Simulation summary

compound  space group  system  functional  remark  result  experiment
NiCo8Cu2  C2/m, No. 12  -  PBEsol+DMFT  -  largest lasting magnetic moment of any d shell in the paramagnetic regime 1.048 μB; maximum instantaneous local moment of a d shell 1.677 μB; m*/m_band 2.742  -
VMnPd2  P4/mmm  -  r²SCAN  -  theoretical density 9.12 g/cc  -
PtNi8La2Si  Immm, No. 71  -  r²SCAN  -  theoretical density 9.292 g/cc; ⟨d_NN⟩ 2.479 Å; cell length a 5.048 Å; b-axis length 8.057 Å; length of lattice vector c 8.529 Å; ⟨d⟩ from the Pt site to its 8 NNs 2.546 Å  -
MnAlF7  P21/c  -  r²SCAN+U  the crystal is unstable  reaction energy for F2 evolution 1.93 eV per molecule  -
ZnSrC2O6  R-3, No. 148  -  MACE-MPA-0 (machine-learned potential)  -  frequency of the lowest Γ-point optical mode (negative values denote imaginary frequencies) 88.09 cm^-1  -
Ra2MnThO6  Fm-3m  -  r²SCAN with spin–orbit coupling  -  Mn orbital moment for magnetization along [1 1 −1] -0.035 μB; Mn orbital moment for magnetization along [1 −1 0] -0.035 μB  -
stannite copper cadmium germanium sulfide  -  -  HSE  -  computed band gap 1.6 eV  Cu2CdGeS4 (orthorhombic wurtzite-like, Pmn21): band gap 2.05 eV (quoted from earlier experiment)
K2U2O7 (potassium diuranate)  P21/c, No. 14  -  r²SCAN  -  electronic part of the relative permittivity (ε_el) 3.78; index of refraction 1.95; Δn 0.307; below-gap reflectance 0.103; high-frequency polarizability α_∞ 21.2 Å³ per formula unit; highest LO frequency of the IR-active modes 876 cm^-1  -
ZnCaBaTe3  Cmcm, No. 63  -  r²SCAN+rVV10 shifted to the HSE06 gap  -  static refractive index n(0) 2.57; electronic part of the relative permittivity (ε_el) 6.62; refractive index at 589 nm 2.81; Δn (long-wavelength limit) 0.017; double refraction for 589 nm light 0.029; photon energy at which the direct absorption coefficient reaches 1 μm⁻¹ 2.42 eV  -
PbSnGe2Te6  P312, No. 149  +1% (0001) biaxial strain, out-of-plane dimension fixed  r²SCAN+rVV10  -  frequency of the lowest Γ-point optical mode (negative values denote imaginary frequencies) 25.59 cm^-1  -
HgPm6Se4  Cmcm, No. 63  -  r²SCAN+rVV10  -  theoretical density 7.59 g/cc; decomposition energy (negative if stable) 11 meV/atom; DOS at the Fermi level 0.52 per eV per atom  -
Cd3MgO4  P-43m, No. 215  N on the O site (N_O)  r²SCAN with HSE06 band edges  -  (0/−1) level relative to the valence band maximum 1.83 eV; (0/−1) level's depth below the conduction band minimum 0.00 eV  -
Sn5InAu4  Immm, No. 71  -  r²SCAN  -  average atomic basin volume of gold from Bader analysis 27.0 Å3; average atomic basin volume of indium from Bader analysis 25.6 Å3; average atomic basin volume of tin from Bader analysis 24.4 Å3  -
tokyoite (Ba2MnV2O9H)  -  -  r²SCAN+U and HSE06  -  vibrational frequency with the highest IR intensity 3024 cm^-1; integrated IR intensity (strongest peak) 3898 km/mol; total IR intensity 14892 km/mol; highest LO frequency of the IR-active modes 3067 cm^-1  -
AgNi4Mg  F-43m, No. 216  -  r²SCAN  -  reflectance at a wavelength of 450 nm 54 %; reflectance at a wavelength of 550 nm 59 %; reflectance at a wavelength of 633 nm 64 %; reflectance at a wavelength of 650 nm 64 %  -
ZnMg3O4  C2/m, No. 12  pressurized to 1.5 GPa  GGA-PBEsol  -  frequency of the lowest Γ-point optical mode (negative values denote imaginary frequencies) 155.7 cm^-1; average κ_L at room temperature 14.64 W/m·K; Tr(κ_L)/3 at room temperature with zero isotopic mass variance 15.25 W/m·K  -
Cs2RuO4 (cesium ruthenate)  Pnma, No. 62  -  r²SCAN and HSE06  -  vibrational frequency with the highest IR intensity 769 cm^-1; integrated IR intensity (strongest peak) 654 km/mol; total IR intensity 2479 km/mol; highest LO frequency of the IR-active modes 847 cm^-1  -
tetragonal potassium azide  I4/mcm, No. 140  -  r²SCAN  -  pressure coefficient of the band gap dE_g/dP 41.1 meV/GPa; computed bandgap volume deformation potential α_V -0.98 eV; computed derivative of the smallest direct gap with respect to ln V -0.98 eV; modulus of hydrostatic compression 23.8 GPa  bulk modulus 18.6 GPa (powder, X-ray equation of state)
InSc2Se4  Cmcm, No. 63  -  r²SCAN  -  unscreened free-carrier plasma energy ħω_p 1.56 eV; lowest unscreened intraband plasma energy over electric-field directions 0.73 eV; lowest plasmon energy ħω_pl 0.61 eV; interband transition threshold 1.07 eV; width Δ(ħω) of the transparency band above the plasmon 0.46 eV; fraction of incident sunlight absorbed by an opaque specimen 66 %  -
double perovskite Sc2MnNiO6  -  T/K = 600  r²SCAN+U  -  median mean free path of heat carriers 8.4 nm; thermal-conductivity-weighted median phonon group velocity 3.9 km/s; median phonon scattering time for heat-carrying modes 2.0 ps  -
AlIn2N3  Cmc21, No. 36  -  r²SCAN+rVV10  -  average volume per atom 14 Å3/atom  -
stannite SnHgCu2Se4  -  T/K = 300  r²SCAN  -  frequency ω at which the normalized cumulative κ_L reaches 50% 20 cm^-1; frequency ω at which the normalized cumulative κ_L reaches 90% 83 cm^-1  -
VMnRu  I4mm  -  r²SCAN  -  computed band gap 0.0 eV  -
MgV4O10  Pmm2  -  HSE  -  computed E_g^dir 1.64 eV  -
UAgKCl6  P-31c, No. 163  -  r²SCAN+U  -  normalized first moment of the occupied U 5f projected density of states about the VBM -0.77 eV; 3p orbital population per Cl atom (occupied states) 5.4; normalized first moment of the occupied Cl 3p projected density of states about the VBM -2.54 eV  -
SrPbF6  P312  -  DFT-LDA  -  relative permittivity ε_r (electronic contribution, averaged over directions) 2.210; n_avg (long-wavelength limit, mean over directions) 1.486; extraordinary minus ordinary refractive index 0.034  -
Sn2ZnAuBa2  P-6m2, No. 187  -  r²SCAN  -  Im ε_inter at ħω = 3 eV 9.2; Im ε_inter at ħω = 5 eV 7.1  -
PtCo5Sc6  Cmmm, No. 65  -  r²SCAN  -  electronic DOS at the Fermi energy 0.35 per eV per atom  -
Sc3K3TeSe5  Cm, No. 8  -  HSE  doubtful  electron band mass 0.63 mₑ  -
MoP (molybdenum phosphide)  Cmcm, No. 63  constrained to the CrP lattice  GGA-PBEsol  -  frequency of the lowest Γ-point optical mode (negative values denote imaginary frequencies) 174.2 cm^-1  -
RhMo2Nb2Ta  I4mm, No. 107  pressurized to 16 GPa  N12  -  average volume per atom 15 Å3/atom  -
sinoite (disilicon dinitride oxide)  -  B–H complex (B_Si–H_i)  r²SCAN  B_Si–H_i(-2) is lower with its parts further apart  complex binding energy (positive if bound) for (B_Si–H_i)⁻² formed from B_Si⁻¹ + H_i⁻¹ -0.66 eV  -